PET-OMAD-S (machine-learned potential) predicts that cubic LiPdAl2 in #225 has a lowest q = 0 optical phonon frequency ν_opt (minus sign if imaginary) of 192.2 cm^-1, a linear CTE α_avg (300 K) of 14.85 ppm/°C, a Grüneisen parameter at 300 K of 1.754, an isobaric heat capacity C_p at T = 300 K of 88.92 J/(mol K) and a 298.15 K entropy of 100.08 J/(mol K).

PBEsol with the coupling to phonons predicts that hexagonal molybdenum phosphide in #194 has a Sommerfeld constant γ of 2.97 mJ/(mol K²). In experiments on MoP (P-6m2), the Sommerfeld coefficient is 2.38 mJ/(mol K²) (from the heat capacity, on a single crystal).

r²SCAN, harmonic, at constant volume predicts that trigonal MgBe2N2 in #164 has a C_V(298 K) from r2SCAN harmonic phonons of 71.0 J/(mol K).

a learned potential, harmonic, on a structure that the potential relaxed and DFT didn't predicts that orthorhombic PbLaLuS4 in #62 (element: Pb) has an ω_upper/ω_lower of the lowest phonon gap (MLIP, 1 if none) of 1.06, a zero-point energy from a machine-learned potential of 31.0 meV/atom, a vibrational entropy at 298 K from a machine-learning potential of 251.3 J/(mol K), a MLIP-predicted mean lead phonon frequency of 56 cm^-1 and a 1D u_rms (Pb, 298 K, ML potential) of 0.140 Å.

GGA-PBEsol predicts that orthorhombic SrGa4 in #69 has a linear CTE α_avg (300 K) of 18.73 ppm/°C, a Grüneisen parameter at 300 K of 1.635, an isobaric heat capacity C_p at T = 300 K of 124.40 J/(mol K) and a 298.15 K entropy of 196.50 J/(mol K).

PET-OMAD-S (machine-learned potential) gives tetragonal Cd3SnS4 in #123 a 298.15 K entropy of 313.04 J/(mol K).

PBEsol, quasi-harmonic to first order, at constant pressure gives ThSb in Fm-3m a heat capacity at constant pressure at 300 K by PBEsol of 50.2 J/(mol K).

PBEsol, quasi-harmonic to first order, at constant pressure gives tetragonal KNaTm2Pb4 in #123 a heat capacity at constant pressure at 300 K by PBEsol of 207.2 J/(mol K).

PBEsol, quasi-harmonic to first order, at constant pressure, with the electrons' part, if any gives orthorhombic Ca3Zn6Ga5 in #71 a heat capacity at constant pressure at 300 K by PBEsol of 350 J/(mol K).

r²SCAN+rVV10, harmonic, at constant volume predicts that orthorhombic Li2CdBr4 in #31 has a C_V(298 K) from r2SCAN harmonic phonons of 163.1 J/(mol K).

PBEsol, harmonic gives trigonal Sr2PdC3 in #156 an ω_upper/ω_lower for the first phonon band gap (PBEsol, 1 if none) of 1, a harmonic ZPVE at the GGA-PBEsol level of 88.8 meV/atom and a harmonic lattice entropy at 298 K from PBEsol phonons of 163.2 J/(mol K).

PET-MAD, anharmonic (SCPH), at 300 K, on a structure that the potential relaxed and DFT didn't predicts that orthorhombic NaInSnO4 in #74 (temperature: 300) has an equilibrium volume at 300 K (SCPH, MLIP) of 13.80 A^3/atom and a SCPH vibrational entropy S_vib at 300 K (MLIP) of 135.8 J/(mol K).

a learned potential, harmonic, on a structure that the potential relaxed and DFT didn't gives HfH in F-43m (element: H) an ω_upper/ω_lower of the lowest phonon gap (MLIP, 1 if none) of 7.61, a zero-point energy from a machine-learned potential of 122.5 meV/atom, a vibrational entropy at 298 K from a machine-learning potential of 45.8 J/(mol K), a MLIP-predicted mean hydrogen phonon frequency of 1216 cm^-1 and a 1D u_rms (H, 298 K, ML potential) of 0.134 Å.

PET-OMAD-S (machine-learned potential) predicts that cubic In4As3N in #215 has a linear CTE α_avg (300 K) of 5.002 ppm/°C, a Grüneisen parameter at 300 K of 0.645, an isobaric heat capacity C_p at T = 300 K of 184.96 J/(mol K) and a 298.15 K entropy of 283.76 J/(mol K).

PBEsol, harmonic, at constant volume gives orthorhombic BaAgCu3Se3 in #63 (element: Cu) a harmonic lattice specific heat at 298 K computed with the PBEsol functional of 192.8 J/(mol K).

PET-OMAD-S (machine-learned potential) predicts that cubic diamond (carbon) (C) has a linear CTE α_avg (300 K) of 1.219 ppm/°C, a Grüneisen parameter at 300 K of 0.803, an isobaric heat capacity C_p at T = 300 K of 6.535 J/(mol K) and a 298.15 K entropy of 2.474 J/(mol K). As measured, C (Fd-3m) has a linear thermal expansion coefficient of 1 10⁻⁶/K (diamond, 300 K, type IIa), a Grüneisen parameter of 1.1 (diamond, 293 K, from expansion), a heat capacity of 6.113 J/(mol K) (diamond, 298 K) and a standard entropy of 2.4 J/(mol K) (298.15 K, evaluated table of thermochemical data).

PBEsol, quasi-harmonic to first order, at constant pressure, with the electrons' part, if any predicts that BaAu2 in P6/mmm has a heat capacity at constant pressure at 300 K by PBEsol of 75.9 J/(mol K).

PET-MAD, harmonic, at constant volume, on a structure that the potential relaxed and DFT didn't predicts that hexagonal Sc7Zr3Si6 in #189 has a harmonic heat capacity at 298 K by a learned potential of 365 J/(mol K).

harmonic phonons in HSE06 (as a correction to r²SCAN's) gives monoclinic La3NpO8 in #15 (element: Np) an upper-to-lower edge frequency ratio of the lowest phonon band gap (HSE06, 1 if no gap) of 1.05, a vibrational zero-point energy (ZPE) with the HSE06 hybrid functional of 53.9 meV/atom, a lattice vibrational entropy at 298 K from HSE06 harmonic phonons of 298 J/(mol K), an isochoric phonon heat capacity at 298 K (harmonic, HSE06 hybrid functional) of 247 J/(mol K), a neptunium phonon band centre (HSE06 hybrid functional) of 191 cm^-1 and an average Np force constant calculated with the HSE06 hybrid functional of 926 N/m.

GGA-PBEsol gives trigonal CdZn2S2Te in #156 a 298.15 K entropy of 216.90 J/(mol K).

harmonic phonons (r²SCAN+U, with PBEsol+U's Born charges) gives triclinic Li6NiCo2O6F3 in #2 a vibrational entropy at 298 K (r2SCAN+U) of 265 J/(mol K), a r2SCAN+U frequency of the lowest cell-doubling zone-boundary phonon (imaginary modes listed as negative) of 66 cm^-1, an ω_upper/ω_lower of the lowest-lying phonon gap (r2SCAN+U, 1 if none) of 1, a r2SCAN+U wavenumber of the highest optical mode at Γ excluding the non-analytical term of 661 cm^-1, a largest imaginary phonon frequency (r2SCAN+U, reported as negative, 0 if none) of 0 cm^-1 and a lowest optical phonon frequency at Γ from r2SCAN+U (negative if imaginary) of 140 cm^-1.

PET-OMAD-S (machine-learned potential) gives half-Heusler LiMgAs a linear CTE α_avg (300 K) of 15.36 ppm/°C, a Grüneisen parameter at 300 K of 1.173, an isobaric heat capacity C_p at T = 300 K of 68.40 J/(mol K) and a 298.15 K entropy of 81.60 J/(mol K).

PBEsol, harmonic, at constant volume predicts that rhombohedral HoLuS3 in #146 has a harmonic lattice specific heat at 298 K computed with the PBEsol functional of 115.5 J/(mol K).

GGA-PBEsol gives cubic InAl3Sb4 in #215 a lowest q = 0 optical phonon frequency ν_opt (minus sign if imaginary) of 46.36 cm^-1, a linear CTE α_avg (300 K) of 4.281 ppm/°C, a Grüneisen parameter at 300 K of 0.520, an isobaric heat capacity C_p at T = 300 K of 185.68 J/(mol K) and a 298.15 K entropy of 288.16 J/(mol K).

GGA-PBEsol gives wurtzite lithium iodide (LiI) a 298.15 K entropy of 82.70 J/(mol K). In the lab, LiI (Fm-3m) shows a standard entropy of 87 J/(mol K) (298 K).

PET-MAD, quasi-harmonic to first order, at constant pressure (on a structure that the potential relaxed and DFT didn't) gives NaHg2Cd in Cmcm a heat capacity at constant pressure at 300 K by a learned potential of 107.2 J/(mol K).

PET-OMAD, quasi-harmonic to first order, at constant pressure (on a structure that the potential relaxed and DFT didn't) gives hexagonal Nb4SnC2As in #187 a heat capacity at constant pressure at 300 K by a learned potential of 168.8 J/(mol K).

PBEsol, harmonic predicts that rhombohedral Li3Mg3Cu in #160 has an ω_upper/ω_lower for the first phonon band gap (PBEsol, 1 if none) of 1.09, a harmonic ZPVE at the GGA-PBEsol level of 39.2 meV/atom, a harmonic lattice entropy at 298 K from PBEsol phonons of 204.4 J/(mol K) and a harmonic lattice specific heat at 298 K computed with the PBEsol functional of 158.2 J/(mol K).

GGA-PBEsol predicts that AlB2-type tantalum diboride (TaB2) in #191 has a linear CTE α_avg (300 K) of 6.068 ppm/°C, a Grüneisen parameter at 300 K of 1.906, an isobaric heat capacity C_p at T = 300 K of 50.34 J/(mol K) and a 298.15 K entropy of 47.58 J/(mol K). Experiment gives it a linear thermal expansion coefficient of 8.2 10⁻⁶/K (300 to 1300 K), a heat capacity of 48.12 J/(mol K) (298.15 K) and a standard entropy of 44.4 J/(mol K) (298 K).

GGA-PBEsol predicts that hexagonal yttrium monotelluride (YTe) in #187 has a 298.15 K entropy of 82.70 J/(mol K).

PET-MAD, harmonic (on a structure that the potential relaxed and DFT didn't) gives trigonal BaIn2Te2 in #164 (element: Ba) an ω_upper/ω_lower of the lowest phonon gap (MLIP, 1 if none) of 1, a zero-point energy from a machine-learned potential of 13.6 meV/atom, a vibrational entropy at 298 K from a machine-learning potential of 267.5 J/(mol K), a harmonic heat capacity at 298 K by a learned potential of 123.0 J/(mol K), a MLIP-predicted mean barium phonon frequency of 81 cm^-1 and a 1D u_rms (Ba, 298 K, ML potential) of 0.139 Å.

a learned potential, harmonic, at constant volume, on a structure that the potential relaxed and DFT didn't predicts that Zr3Pt3Sb4 in I-43d (element: Sb) has a harmonic heat capacity at 298 K by a learned potential of 239 J/(mol K).